Simulation summary

DFT-HSE06 predicts that NbSbSe4 (space group C2/m, no. 12) has a calculated band gap with SOC of 0.00 eV.
r2SCAN with HSE06 band edges predicts that the point defect Vac_Sn in SnGeO4 (space group Cmmm, no. 65) (defect formation energy minimized over growth conditions) has a formation energy in the +4 charge state with the Fermi level at the valence band maximum of 5.11 eV, a formation energy in the +3 charge state with the Fermi level at the valence band maximum of 4.74 eV, a formation energy in the +1 charge state with the Fermi level at the valence band maximum of 6.34 eV, a formation energy in the 0 charge state with the Fermi level at the valence band maximum of 7.57 eV, a formation energy in the -1 charge state with the Fermi level at the valence band maximum of 9.56 eV and a formation energy in the -3 charge state with the Fermi level at the valence band maximum of 13.50 eV.
r2SCAN with spin–orbit coupling gives electrons as charge carriers in Li2AuTl (space group F-43m, no. 216) (remark: The undoped crystal's own electrons and holes change the coefficient by 10 μV/K or more up to 10²¹ per cm³ at 300 K, up to 10²¹ at 600 K and up to 10²¹ at 900 K, and the second set's often at heavier doping and lower temperature too. Those values hang on the overlap, and on giving electrons and holes the same relaxation time. r2SCAN can close a real gap. HSE06 gives these bands no gap) a thermopower at 600 K for a doping level of 1e+18 cm⁻³ of -1 uV/K, a thermopower at 600 K for a doping level of 1e+19 cm⁻³ of -1 uV/K, a thermopower at 600 K for a doping level of 1e+20 cm⁻³ of -1 uV/K and a thermopower at 600 K for a doping level of 1e+21 cm⁻³ of 0 uV/K.
DFT-HSE06 predicts that tetragonal silver thiogallate (+3% biaxial strain parallel to (110), zero out-of-plane strain) (remark: without LO-TO splitting) has a highest Γ-point phonon frequency of 340 cm-1. As measured, unstrained AgGaS2 (I-42d) has a highest zone-centre phonon of 368.3 cm⁻¹ (E(TO) mode).
MS2 predicts that AlVO4 (aluminium vanadate) (space group F-43m, no. 216) (+2% biaxial strain parallel to (001), zero out-of-plane strain) has an energy relative to the unstrained structure of 10.57 meV atom⁻¹ and a mean in-plane stress (negative in compression) of 3.887 GPa.
DFT-r2SCAN gives CaMgBe4P4 (space group P-3m1, no. 164) a bulk modulus K of 89 GPa.
r2SCAN+rVV10 gives La4IrAsTe2 (space group P2/m, no. 10) a mass density of 7.17 g/cm3.
DFT-r2SCAN gives Sr3CuSb2O9 (space group C2/m, no. 12) an energy above the hull (EAH) of 53 meV atom⁻¹, an atomization energy per atom of 4.84 eV per atom, a mass density of 6.18 g/cm3 and a spin-orbit-corrected formation energy per atom of -2.171 eV per atom.
DFT-r2SCAN gives Ta4AlC3 (space group P63/mmc) a shear modulus of 158 GPa, a tensile modulus of 392 GPa, a transverse contraction ratio of 0.24, a mass density of 12.8 g/cm3, a hydrostatic bulk modulus of 251 GPa and an A^U of 0.04. Measurements on Ta4AlC3 (P63/mmc) find a shear modulus of 132 GPa (β, 413 MAX phase), a Young's modulus of 324 GPa (β, 413 MAX phase), a Poisson's ratio of 0.23 (β), a density of 13.36 g/cm³ (β, 413 MAX phase, theoretical density from lattice parameters) and a bulk modulus of 261 GPa (high-pressure X-ray diffraction).
DFT-HSE06 predicts that the TiNb3O6 (10-11) surface (space group R-3, no. 148) (O termination above O and Nb, from the bulk band edges) has an E_vac − E_CBM of 3.62 eV.
DFT-PBEsol predicts that Mn5Co6Al (space group Cmmm, no. 65) has a ΔEf of -0.11 eV per atom.
DFT-r2SCAN predicts that Zn12Sn (space group I4/mmm, no. 139) has an electronic density of states N(EF) with SO coupling of 0.27 per eV per atom.
DFT-r2SCAN predicts that FrGaO2 (space group I-42d) (-3.6% biaxial strain in the (001) plane, other dimensions held) has a static relative permittivity of 13.1.
DFT-r2SCAN predicts that C on O's site in amorphous Al2O3 (mean over sites) (remark: the same calculation in HSE06 failed its lab check; a learned potential made the glass) has a transition level (2+/-) above Ev of 1.97 eV.
DFT-r2SCAN gives BaCu2S2 (space group Pnma, no. 62) a highest LO frequency of the IR-active modes of 278 cm-1.
DFT-r2SCAN predicts that Nb6NiRu (space group I4/mmm) has a product of resistivity and electron mean free path along the least favourable axis of 14.6 ×10⁻¹⁶ Ω m².